Hf2PTe2 (space group R-3m) (at the lattice parameters of Hf2PSe2) was studied in rVV10, where its wavenumber of the lowest-lying optical phonon at the Brillouin zone centre (negative if imaginary) equals 79.96 cm-1.
intermetallic Ti2TaAl9 (space group Fmmm) was studied in PBEsol, where its wavenumber of the lowest-lying optical phonon at the Brillouin zone centre (negative if imaginary) equals 109.9 cm-1, its λe-ph equals 0.142 and its electron mean free path λ (300 K) equals 15.96 nm.
pirquitasite (Ag2S4SnZn) (space group I-4) was studied in PET-OMAD-S (machine-learned potential), where its wavenumber of the lowest-lying optical phonon at the Brillouin zone centre (negative if imaginary) equals 34.45 cm-1.
AcCsSeTe (space group R3m) was studied in PET-OMat-S (machine-learned potential), where its wavenumber of the lowest-lying optical phonon at the Brillouin zone centre (negative if imaginary) equals 44.19 cm-1.
RbCN (space group Pmmn) was studied in HSE06, where its wavenumber of the lowest-lying optical phonon at the Brillouin zone centre (negative if imaginary) equals 40.38 cm-1.
intermetallic Li2LaNi (space group Cmcm) was studied in PET-OMat-S (machine-learned potential) (remark: doubtful: it relaxed to a cell whose proportions differ from the given one's by over 8%), where its wavenumber of the lowest-lying optical phonon at the Brillouin zone centre (negative if imaginary) equals 45.78 cm-1.
Within PBEsol, ordered InP0.5As0.25Sb0.25 (space group P3m1) ((0001)-plane biaxial strain: -2%) is found to have a wavenumber of the lowest-lying optical phonon at the Brillouin zone centre (negative if imaginary) of 27.46 cm-1.
Al5P4As (space group I-4m2) (at 4 GPa) was studied in r²SCAN, where its wavenumber of the lowest-lying optical phonon at the Brillouin zone centre (negative if imaginary) equals 92.16 cm-1, its orientation-averaged phonon thermal conductivity at 300 K equals 54.79 W m⁻¹ K⁻¹, its in-plane (⊥ c) lattice thermal conductivity at 300 K equals 64.12 W m⁻¹ K⁻¹ and its average lattice thermal conductivity of the isotopically pure crystal at 300 K equals 54.79 W m⁻¹ K⁻¹.
Within EAM (force field), B19 AuTi ((001)-plane biaxial strain: +1.5%) is found to have a wavenumber of the lowest-lying optical phonon at the Brillouin zone centre (negative if imaginary) of 51.11 cm-1.
AgO8Se2Tl (space group C2/m) was studied in PET-MAD-S 1.6 (machine-learned potential), where its wavenumber of the lowest-lying optical phonon at the Brillouin zone centre (negative if imaginary) equals 20.08 cm-1.
Within PBEsol, intermetallic Rh2CoAl3 (space group P4/mmm) is found to have a wavenumber of the lowest-lying optical phonon at the Brillouin zone centre (negative if imaginary) of 125.4 cm-1.
Within PBEsol, ordered Al2Sn0.5Si0.5Te (space group I-4) is found to have a wavenumber of the lowest-lying optical phonon at the Brillouin zone centre (negative if imaginary) of 61.36 cm-1.
intermetallic NiAgIn4 (space group P4/mmm) (3 GPa) was studied in r²SCAN, where its wavenumber of the lowest-lying optical phonon at the Brillouin zone centre (negative if imaginary) equals 78.46 cm-1.
Within PET-OMAD-S+D3(BJ) (machine-learned potential), cesium lithium aluminum chloride (Cs2LiAlCl6) (space group Fm-3m) ((111)-plane biaxial strain: +0.75%) is found to have a wavenumber of the lowest-lying optical phonon at the Brillouin zone centre (negative if imaginary) of 62.62 cm-1.
Within r²SCAN, bismuth indium sulfide (BiInS3) (space group P21/m) is found to have a wavenumber of the lowest-lying optical phonon at the Brillouin zone centre (negative if imaginary) of 40.62 cm-1, an orientation-averaged phonon thermal conductivity at 300 K of 1.730 W m⁻¹ K⁻¹ and an average lattice thermal conductivity of the isotopically pure crystal at 300 K of 1.730 W m⁻¹ K⁻¹.
Within PBEsol, As2In3Sb (space group P3m1) is found to have a wavenumber of the lowest-lying optical phonon at the Brillouin zone centre (negative if imaginary) of 32.07 cm-1, an orientation-averaged phonon thermal conductivity at 300 K of 10.12 W m⁻¹ K⁻¹, an in-plane (⊥ c) lattice thermal conductivity at 300 K of 10.36 W m⁻¹ K⁻¹, a κL along the c axis at 300 K of 9.632 W m⁻¹ K⁻¹ and an average lattice thermal conductivity of the isotopically pure crystal at 300 K of 10.14 W m⁻¹ K⁻¹.
ordered MnAl0.75Ga0.25Ge (space group I4mm) was studied in PET-OMat-S (machine-learned potential), where its wavenumber of the lowest-lying optical phonon at the Brillouin zone centre (negative if imaginary) equals 96.48 cm-1.
molybdenum fluoride (MoF3) (space group R-3c) was studied in r²SCAN (remark: not the ground state), where its wavenumber of the lowest-lying optical phonon at the Brillouin zone centre (negative if imaginary) equals 126.3 cm-1.
VMoRu (space group P4/nmm) was studied in MACE-MPA-0 (machine-learned potential), where its wavenumber of the lowest-lying optical phonon at the Brillouin zone centre (negative if imaginary) equals 87.97 cm-1.
Within PBEsol, intermetallic TiPtPdZn (space group I-4m2) is found to have a wavenumber of the lowest-lying optical phonon at the Brillouin zone centre (negative if imaginary) of 112.4 cm-1.
Within PET-OMAD-S (machine-learned potential), AgCuHgSe4Si (space group I-4) is found to have a wavenumber of the lowest-lying optical phonon at the Brillouin zone centre (negative if imaginary) of 28.89 cm-1.
gold chromium selenide (AuCrSe2) (space group R3m) was studied in HSE12s, where its wavenumber of the lowest-lying optical phonon at the Brillouin zone centre (negative if imaginary) equals -40.74 cm-1.
ordered Hf0.5Ti0.5Au (space group P4mm) (2.5 GPa) was studied in PBEsol, where its wavenumber of the lowest-lying optical phonon at the Brillouin zone centre (negative if imaginary) equals 103.7 cm-1.
Within vdW-DF-cx, SiTe2 (space group Ibam) ((001)-plane biaxial strain: +0.75%) is found to have a wavenumber of the lowest-lying optical phonon at the Brillouin zone centre (negative if imaginary) of 56.63 cm-1.
Within PET-OMat-S (machine-learned potential), ZnMoO4 (space group I41/a) (at 4 GPa) is found to have a wavenumber of the lowest-lying optical phonon at the Brillouin zone centre (negative if imaginary) of -83.73 cm-1.
ReS2Te2Ti (space group P3m1) was studied in rVV10, where its wavenumber of the lowest-lying optical phonon at the Brillouin zone centre (negative if imaginary) equals 23.32 cm-1.
ordered Hf0.75Zr0.25O2 (space group Amm2) ((001)-plane biaxial strain: +2%) was studied in PBEsol, where its wavenumber of the lowest-lying optical phonon at the Brillouin zone centre (negative if imaginary) equals -31.17 cm-1, its mean clamped-ion dielectric constant equals 5.309 and its n∞ (orientational average) equals 2.304.
Experimentally, GaS (P63/mmc) has a thermal conductivity of 10 W/(m K) (single crystal, in the basal plane, 295 K, steady-state heat flow). gallium sulfide (GaS) (space group R-3m) was studied in rev-vdW-DF2, where its wavenumber of the lowest-lying optical phonon at the Brillouin zone centre (negative if imaginary) equals 73.56 cm-1, its orientation-averaged phonon thermal conductivity at 300 K equals 19.30 W m⁻¹ K⁻¹, its in-plane (⊥ c) lattice thermal conductivity at 300 K equals 27.76 W m⁻¹ K⁻¹, its κL along the c axis at 300 K equals 2.392 W m⁻¹ K⁻¹ and its average lattice thermal conductivity of the isotopically pure crystal at 300 K equals 20.24 W m⁻¹ K⁻¹.
intermetallic ScPtPdIn (space group F-43m) ((111) biaxial strain, ε∥ = -3.6%, ε⊥ = 0) was studied in PBEsol, where its wavenumber of the lowest-lying optical phonon at the Brillouin zone centre (negative if imaginary) equals 97.75 cm-1.
Within HISS, intermetallic WPt2Ni (space group I4/mmm) is found to have a wavenumber of the lowest-lying optical phonon at the Brillouin zone centre (negative if imaginary) of 113.1 cm-1.
hafnium vanadium carbide (Hf4VC5) (space group I4/mmm) was studied in PET-MAD-S 1.6 (machine-learned potential), where its wavenumber of the lowest-lying optical phonon at the Brillouin zone centre (negative if imaginary) equals 82.52 cm-1.
vanadium thallium fluoride (VTl2F4) (space group I4/mmm) was studied in HISS, where its wavenumber of the lowest-lying optical phonon at the Brillouin zone centre (negative if imaginary) equals 27.71 cm-1.